Computed values

BaNaN (space group P-62m, hexagonal); HSE06; calculated least direct gap: 1.43 eV
brannerite-type V2CdO6; r2SCAN+U; density: 4.81 g/cm³; energy above competing phases: -13 meV/atom; vs observed: density = 4280 kg/m³
BiSbGa2Te6, sheet, isotropic in-plane strain of +3%; WC (remark: doubtful); electron affinity: 4.8 eV
NaCl, -0.8% strain applied along the [110] axis; GW (G₀W₀@PBE); calculated band gap: 8.1 eV; vs observed: unstrained NaCl (Fm-3m): band gap = 8.6 eV (298 K)
InPt2Na2 (space group P4/mbm, tetragonal); r2SCAN; density: 8.61 g/cm³; cohesive energy: 3.54 eV/atom; states at Fermi level: 0.40 per eV per atom
GaSb (dopant: Be, doping density: 10^20.27/cm³, growth: 700 °C at anion share 0.82); VASP (PBEsol); log10 of the holes per cm³: 20.27; acceptor level: 0.0100 eV; log10 of the compensating charge per cm³: 16.06; supersaturation: -0.160 eV
Pd2Ga (space group P-62m); PBE; volume: 15 Å³/atom; vs observed: Pd2Ga (Pnma): volume = 14.54 Å³/atom (diffraction)
Zn4LiN3 (space group P3m1, trigonal); HSE06; calculated least direct gap: 0.65 eV
Rh3SrB2 (space group P6/mmm, hexagonal); PBEsol; density: 8.74 g/cm³; states at Fermi level: 0.21 per eV per atom
NiCuKO3 (space group C2/c, monoclinic); r2SCAN; density: 4.23 g/cm³; cohesive energy: 4.11 eV/atom
SnGeSeTe (space group Pmn21, orthorhombic), uniaxial [001] strain of +2%, laterally clamped; HSE06@PBE; calculated band gap: 0.7 eV
CeSi5 (space group Immm); PBE; formation energy: -0.2 eV/atom
CoRhB2O6 (space group R-3, rhombohedral), temperature: 300, grain: 20; Boltzmann equation in r2SCAN; mean lattice thermal conductivity at 300 K by the Boltzmann equation in r2SCAN: 59.87 W/(m K); lattice thermal conductivity in its worst direction at 300 K by the Boltzmann equation in r2SCAN: 50.74 W/(m K); ratio of the best direction's lattice thermal conductivity to the worst's at 300 K by the Boltzmann equation in r2SCAN: 1.27; mean width of the phonons, as a share of their frequency, at 300 K by the Boltzmann equation in r2SCAN: 0.5 %; share of the lattice thermal conductivity that is tunnelling between modes at 300 K by the Boltzmann equation in r2SCAN: 0.0 %; lattice thermal conductivity in r2SCAN at 300 K in grains of 20 nm: 11.6 W/(m K)
rhombohedral WS2, sheet, 1-layer; vdW-DF; cleavage energy: 0.4 J/m2
cubic SrCl2; LDA; volume: 26 Å³/atom; vs observed: volume = 28.23 Å³/atom (diffraction)
SnSe, doped with 10^19.6 cm⁻³ Na, grown at 300 °C with anion share 1; VASP (PBEsol) (remark: in holes, at the solubility limit); log10 of the doping limit per cm³: 20.32
MoMgRa2O6 (space group Fm-3m, cubic); r2SCAN+rVV10; net magnetic moment: 0.0 μB/atom
TiPN3 (space group C2/c, monoclinic), temperature: 300, grain: 20; r2SCAN; share of the heat-carrying phonons' scattering that is by four-phonon collisions at 300 K by the Boltzmann equation in r2SCAN: 3 %; free path beyond which half of the heat is carried at 300 K by the Boltzmann equation in r2SCAN: 114.5 nm
4H-SiC grown at T = 2100 °C with anion share 1 and doped with Al to 10^20 cm^-3; HSE06 with charged-cell correction; acceptor level: 0.213 eV
KHgSnF6 (space group P-1); r2SCAN; calculated band gap: 3.2 eV
zinc-blende InP (space group F-43m), +1.5% uniaxial strain along [001]; Vashishta (force field); volume: 25 Å³/atom; vs observed: unstrained InP (F-43m): volume = 25.27 Å³/atom (diffraction)
rock-salt LiBr (space group Fm-3m, cubic); PBEsol; bulk modulus: 29 GPa; vs observed: bulk modulus = 24.7 GPa
Co2FeMn (space group Fm-3m, cubic), transition: Curie; PBE disordered spins, mean field; mean-field Curie temperature from disordered spins: 1653 K
Pb3La5Br (space group P63/mcm, hexagonal); PBE; formation energy: -0.9 eV/atom
NbSiAs (space group P4/nmm, tetragonal); r2SCAN; density: 6.69 g/cm³; energy above competing phases: -73 meV/atom; cohesive energy: 5.30 eV/atom; states at Fermi level: 0.18 per eV per atom
Li2ZnGeO4 (space group Pmn21), temperature: 300; Boltzmann equation in PET-MAD, on a structure that the potential relaxed and DFT didn't; share of the lattice thermal conductivity that is tunnelling between modes at 300 K by the Boltzmann equation in a learned potential: 1 %; share of the heat-carrying phonons' scattering that is by four-phonon collisions at 300 K by the Boltzmann equation in a learned potential: 5 %; free path beyond which half of the heat is carried at 300 K by the Boltzmann equation in a learned potential: 75.6 nm
CoF2 (space group P-3m1, trigonal); r2SCAN+rVV10; calculated least direct gap: 1.70 eV
Cd4TeS3 (space group P-43m); r2SCAN+rVV10, with faces that a learned potential relaxed and DFT didn't; formation energy of a 5 nm particle, from slabs that a learned potential relaxed and DFT didn't: -0.578 eV per atom
tetragonal SiS2 (space group I-42d), -4.5% biaxial strain in the (001) plane, other dimensions held; PBEsol; mean distance to the nearest neighbour: 2.127 Å; shortest distance from Si to its first shell of neighbours: 2.127 Å; longest distance from Si to its first shell of neighbours: 2.127 Å
Cd3Mg (space group Imm2, orthorhombic); r2SCAN; net magnetic moment: 0.0 μB/atom
NiAs-type SnIr, biaxial ε∥ = +0.8%, (0001) plane; PBEsol; phonon-limited resistivity at 300 K: 10 μΩ cm
OsBaH8 (space group I-4m2, tetragonal); r2SCAN; formation energy: -0.4 eV/atom